DFT results

monoclinic Cu3S2 (Cm) was studied in DFT (r2SCAN), where its real part of the relative permittivity at 633 nm equals 3.3 and its imaginary part of the dielectric function at 633 nm equals 1.1. pyrite-type osmium diselenide was studied in DFT (r2SCAN), where its mean Bader basin volume V_Bader of Os equals 16.8 Å³ and its mean Bader basin volume V_Bader of Se equals 18.3 Å³. TiAl on AlGaAs2(001) was studied in r2SCAN with HSE06 band edges (remark: this method failed a lab check: a barrier's change between two contacts on one III–V crystal; this method failed a lab check: a barrier's change between two nitrides or other such compounds on Si or Ge), where its n-type SBH equals 0.61 eV and its p-type SBH equals 1.13 eV. Within DFT (r2SCAN), NiZnGa4 (I4/mcm) is found to have an electron occupation of the 4p subshell per gallium atom of 2.2 and a band center ε_4p − E_F of occupied Ga states of -4.10 eV. Within r2SCAN with HSE06 band edges, V_Al in tetragonal AgAl2CuS4 (I-42m) is found to have an E(2-/3-) - E_VBM of 1.88 eV and an E_CBM - E(2-/3-) of 0.69 eV. Within DFT (r2SCAN), Ba2AuAl2 (C2/c) is found to have an average QTAIM charge of Ba of 1.10 e, an average QTAIM charge of Au of -2.49 e and an average QTAIM charge of Al of 0.14 e. Within DD-RSH-CAM, HgBeS2 (Cm) is found to have a computed min. direct gap of 2.479 eV. GeS(100) with a SmRh(111) overlayer was studied in r2SCAN+rVV10, where its shortest film–substrate distance equals 2.40 Å and its interface dipole (ID) equals -0.34 eV. Within r2SCAN+rVV10, glassy HfO2–MgO–La2O3 (56.4 mol% HfO2, 41 mol% MgO, 2.6 mol% La2O3) (remark: a learned potential made the glass; this method failed its lab check; its conductivities tend to be low) is found to have an Allen–Feldman (AF) thermal conductivity at T = 300 K of 0.838 W/mK and a thermal diffusivity α at 300 K of 0.329 mm²/s. Within DFT (r2SCAN), monoclinic Co2Y2Zn3 (C2/m) is found to have a principal component of the electric field gradient at the yttrium site of 4.77 ×10²¹ V/m², a quadrupole asymmetry parameter for yttrium of 0.42, a principal component of the electric field gradient at the cobalt site of 3.58 ×10²¹ V/m², a quadrupole asymmetry parameter for cobalt of 0.53, a Co quadrupolar coupling constant C_Q (absolute value) of 36.3 MHz and a maximum cobalt nuclear quadrupole resonance (NQR) frequency of 7.56 MHz. Within r2SCAN + SOC, Rb3Au7 (Cmmm) (remark: The undoped crystal's own electrons and holes change the coefficient by 10 μV/K or more up to 10²¹ per cm³ at 300 K, up to 10²¹ at 600 K and up to 10²¹ at 900 K, and the second set's often at heavier doping and lower temperature too. Those values, of which some even have their sign reversed, hang on the overlap, and on giving electrons and holes the same relaxation time. r2SCAN can close a real gap. HSE06 gives these bands no gap) is found to have a σ/τ (undoped, 300 K) of 190 ×10¹⁸ per Ω m s, a σ/τ (undoped, 600 K) of 190 ×10¹⁸ per Ω m s and a σ/τ (undoped, 900 K) of 190 ×10¹⁸ per Ω m s. Within HSE12, trigonal AlCuRh (P-3m1) is found to have a mean atomic volume of 12.9 Å3/atom. monoclinic OsPS (P2_1/c) was studied in r2SCAN+rVV10, where its K_0 equals 212 GPa. cubic BaO6Pb2Sr (Fm-3m) was studied in DFT (r2SCAN), where its formation energy from the elements equals -1.85 eV/atom. Within DFT (r2SCAN), ScGaAl (P-6m2) is found to have a wavelength of the dip in reflectivity of 510 nm and a reflectivity at the dip wavelength of 46 %. Within DFT (r2SCAN), orthorhombic La2Rh (Cmcm) is found to have a Drude plasma frequency of 3.41 eV, a r.m.s. Fermi speed of 3.72 ×10⁵ m/s, a ρλ of 17.1 ×10⁻¹⁶ Ω m², a minimum plasma frequency of 2.95 eV, a ħω_p (max) of 3.92 eV and a ρλ along the most favorable axis of 13.3 ×10⁻¹⁶ Ω m². Measurements on undoped Sr2MgMoO6 (P-1) find an optical gap of 2.7 eV (at room temperature, from the onset of optical absorption). P substituting for O (site 1 of 3) in Sr2MgMoO6 (P-1) (1 in 18) was studied in HISS (remark: doubtful), where its computed maximum gap around the Fermi energy equals 1.694 eV. Within DFT (r2SCAN), rhombohedral Lu3Mg2S8V (R-3m) is found to have a ΔE to next VB (same spin) of 0.05 eV. rhombohedral As3NaZn4 (R-3m) was studied in DFT (r2SCAN), where its ΔE(VB1–VB2) equals 0.00 eV. P42/mnm SnO2(100) on P4/mbm KAlF4(001) was studied in r2SCAN+rVV10 with HSE06 band edges, where its VBO (SnO2 − KAlF4) equals -1.24 eV and its CBO (SnO2 − KAlF4) equals -8.08 eV. Within DFT (r2SCAN), monoclinic Al3Ca3Pt (C2/m) is found to have an imaginary part of the interband dielectric function at 3 eV of 5.8 and an imaginary part of the interband dielectric function at 5 eV of 4.7. monoclinic Ba5Rh2Zn5 (C2/m) was studied in DFT (r2SCAN), where its G equals 11.9 GPa, its elastic modulus (E) equals 30.7 GPa, its Poisson's ratio σ equals 0.29, its crystal density equals 5.46 g/cc, its K equals 24.3 GPa and its universal anisotropy index A^U equals 0.39. Within DFT (r2SCAN), Ti2Ta2In (I4/mmm) is found to have an intraband plasma frequency Ω_p of 4.5 eV, a Fermi-surface rms of the electron group velocity of 0.39 ×10⁶ m/s, an electronic density of states N(E_F) for both spin directions of 0.90 per eV per atom, a λ_e-ph of 0.53, a transport e-ph coupling strength (λ_tr) of 0.55 and an energy below which phonons contribute 50% of the transport coupling constant λ_tr of 15 meV. Within OFR2, VRu2Si (Fm-3m) (at 7.5 GPa) (remark: not the ground state) is found to have a mean atomic volume of 12.4 Å3/atom.